Computed values

Rb5H3Cl2 (space group C2/m, #12) was studied in r2SCAN+rVV10, where its average volume per atom equals 29.9 A^3/atom.
As measured, RbB2NbO6 (Pc) has a volume of 13.71 Å³/atom (diffraction). RbB2NbO6 (space group R-3) was studied in r2SCAN+D3(BJ)-ATM, where its average volume per atom equals 12.9 A^3/atom.
Ag12Zn11In12OsSe36 (space group Cm) was studied in r2SCAN+rVV10, where its average volume per atom equals 25.8 A^3/atom.
As measured, ErPt3 (Pm-3m) has a volume of 16.63 Å³/atom (diffraction). Within revTPSS, ErPt3 (space group Pm-3m, #221) is found to have an average volume per atom of 16.5 A^3/atom.
HfV3CN2 (space group Imm2, #44) was studied in DFT-r2SCAN, where its average volume per atom equals 10.7 A^3/atom.
Within DFT-r2SCAN, B2AsP (space group Pmn21, #31) is found to have an average volume per atom of 12.6 A^3/atom.
Within DFT (LDA), ordered Al0.25In0.75P0.75Sb0.25 (space group Pm, #6) (+1.2% strain applied along the [100] axis) is found to have an average volume per atom of 25.6 A^3/atom.
Within DFT-PBEsol, Ti2NbPt (space group Ama2, #40) is found to have an average volume per atom of 15.9 A^3/atom.